DFT results

According to r2SCAN meta-GGA, Cu₂Rh₂La₃Si₄ (space group Immm) has a ρλ product along the least favorable axis of 22.5 ×10⁻¹⁶ Ω m².

According to optB88-vdW, Y2S2Te (space group Immm) (remark: doubtful: it includes the strain energy of another functional's geometry) has a ΔH_f of -2.06 eV atom⁻¹.

At the r2SCAN0 level, a neutral vacant lanthanum site in LaRbS₂ (space group R-3m) (28-atom simulation cell) shows a computed largest spacing between adjacent energy levels near the Fermi level of 2.927 eV, a computed gap between the highest occupied and lowest unoccupied levels of 1.362 eV, a total magnetic moment per cell of 3 Bohr magnetons and a maximum local spin moment of 0.302 Bohr magnetons. When LaRbS2 (R-3m) is measured, the band gap is 3.84 eV (doped, band edge in photoluminescence excitation).

According to r2SCAN+rVV10, a ZnTe(110) (F-43m)/Ta₃N₅(001) (Cmcm) junction has a work of separation W_sep of 0.60 J/m^2, a shortest interatomic distance across the interface of 1.97 Å and an interface dipole (ID) of 0.23 eV.

At the HSE06 hybrid DFT level, Tc₂O₅ (space group C2/c) shows a maximum absolute local magnetic moment on Tc (atomic-sphere integration) of 0.81 Bohr magnetons and a maximum absolute local magnetic moment on O (atomic-sphere integration) of 0.11 Bohr magnetons.

At the r2SCAN+rVV10 level, USb (space group R-3m) shows an optical reflectivity R at 450 nm of 38 %, an optical reflectivity R at 550 nm of 36 %, an optical reflectivity R at 633 nm of 38 % and an optical reflectivity R at 650 nm of 38 %.

At the r2SCAN meta-GGA level, AcLa₅N₆ (space group C2/m) shows a ΔH_f of -1.47 eV atom⁻¹.

At the r2SCAN+rVV10 level, BeZn₃Se₄ (space group I-42m) shows a compression modulus of 71 GPa.

According to r2SCAN+rVV10, LiLa3SiS7 (space group P63) has a compression modulus of 68 GPa.

According to r2SCAN with HSE06 band edges, silver-site samarium in Ag₅PO₄Se (space group P4/nmm) (Wyckoff 2c, x = 0.25, y = 0.25, z = 0.03) (remark: further charges may be stable; 4f levels left out) has a double donor level (2+/+) above E_v of 1.26 eV, a double donor level (2+/+) below E_c of 0.09 eV, a donor level (+/0) above E_v of 1.33 eV and a donor ionization energy (+/0) of 0.02 eV.

At the r2SCAN+rVV10 with HSE06 band edges level, lead-site cobalt in β-PbO (space group Pbcm) shows a double donor level (2+/+) above E_v of 0.72 eV, a double donor level (2+/+) below E_c of 2.24 eV, a donor level (+/0) above E_v of 1.62 eV, a donor ionization energy (+/0) of 1.34 eV, an acceptor ionization energy (0/-) of 2.87 eV and an acceptor level (0/-) below E_c of 0.09 eV.

At the r2SCAN+U level, Rb2NaPu3O12 (space group R-3m) shows an O 2p orbital occupancy per atom of 4.4 and a DOS-weighted average of E − E_VBM over occupied O 2p states of -2.31 eV.

According to r2SCAN meta-GGA, Au₂Y₆N (space group P2₁/c) has a density of states at the Fermi energy of 0.71 per eV per atom.

At the r2SCAN+D3(BJ) level, B₂PAs (space group P-4m2) (under 8 GPa) shows a volume of 11.9 Å³/atom.

According to r2SCAN meta-GGA, Rh₂Nb (space group Cmmm) has a ρλ product along the least favorable axis of 18.4 ×10⁻¹⁶ Ω m².

At the r2SCAN+rVV10 shifted to the HSE06 gap level, C10H12S3 (space group C2/m) shows a n(0) of 2.12, an ε_∞ of 4.51, a n at 589 nm of 2.38, a birefringence in the long-wavelength limit of 0.939, a birefringence at a wavelength of 589 nm of 1.437 and a photon energy at which the direct absorption coefficient reaches 1 μm⁻¹ of 2.74 eV.

At the r2SCAN meta-GGA level, Zn₂NiSc₈ (space group C2/m) shows a compression modulus of 70 GPa.

At the r2SCAN+U level, Fe₂Ca₃O₆ (space group I4/mmm) (remark: has imaginary modes) shows a most negative phonon frequency of -114 cm⁻¹, a phonon cut-off frequency ν_max of 761 cm⁻¹ and a zone-center wavenumber ν_LO of the highest longitudinal mode of 754 cm⁻¹.

According to r2SCAN+U, A-site-ordered perovskite Mn₄Cu₃TmO₁₂ has a compression modulus of 223 GPa.

At the r2SCAN+U level, LiMn₂P₄O₁₄ (space group P1) shows a convex hull distance ΔE_hull of 78 meV atom⁻¹ and a mass per unit volume of 3.10 g/cm^3.

According to r2SCAN meta-GGA, Al₄Cu₃Fe (space group P4/mmm) has a ΔH_f of -0.22 eV atom⁻¹.

According to r2SCAN meta-GGA, InZn₄Ag₅ (space group P4/mmm) has a ΔH_f of -0.02 eV atom⁻¹.

At the r2SCAN meta-GGA level, Rb2GeCl2F4 (space group C2/m) shows a convex hull distance ΔE_hull of 54 meV atom⁻¹, a crystal binding energy relative to isolated atoms of 3.77 eV atom⁻¹ and a mass per unit volume of 3.49 g/cm^3.

According to r2SCAN+SOC, InHf₄PC₂ (space group P-6m2) has a volume of 16.4 Å³/atom.

According to r2SCAN meta-GGA, In₂SrO₄ (space group Fd-3m) (calculated at 300 K) has a cubic anharmonic force as a percentage of the harmonic force at classical thermal displacements of 17, a 100 × τ_4ph⁻¹/τ_total⁻¹ for heat-carrying modes of 4 and a Wigner coherence term as a percentage of total κ_L of 6.

At the r2SCAN meta-GGA level, WTi₂Si₂ (space group P4/mbm) shows an interband ε_2 at 0.5 eV of 68, an interband ε_2 at 0.75 eV of 53, an interband ε_2 at 1 eV of 39, an interband ε_2 at 1.25 eV of 33, an interband ε_2 at 1.5 eV of 25 and an interband ε_2 at 2 eV of 19.

According to r2SCAN+rVV10, the ReLi₂Br₆(10-12) surface (space group P-31m) has a surface energy γ of 0.18 J/m^2.

According to r2SCAN+SOC, PtCo₄ (space group I4/m) has an orbital magnetic moment of cobalt with spins along c of 0.066 Bohr magnetons and an orbital magnetic moment of cobalt with spins along the a axis of 0.064 Bohr magnetons.

According to r2SCAN+rVV10, ThCe₂Na₃Te₆ (space group C2/m) has a volume of 33.1 Å³/atom.

At the HSE06 hybrid DFT level, nitrogen-site sulfur (next to 2 Sc and 4 Y) in InSc₂Y₃N₆ (space group P2/m) (1 out of 12) shows a computed largest spacing between adjacent energy levels near the Fermi level of 1.131 eV and a computed gap between the highest occupied and lowest unoccupied levels of 0.000 eV.

At the PET-MAD-S 1.6 (machine-learned potential) level, Ga₂CuPtSr (space group P4/nmm) (ε_biax = +1.5% in the (001) plane, all other strains zero) shows an elastic strain energy of 4.647 meV atom⁻¹ and an average in-plane stress (tensile positive) of 2.494 GPa.

At the r2SCAN+rVV10 level, CsRb2PaS4 (space group C2/m) shows a closest Pa–S contact distance of 2.56 Å, a closest Rb–S contact distance of 3.23 Å and a closest Cs–S contact distance of 3.38 Å.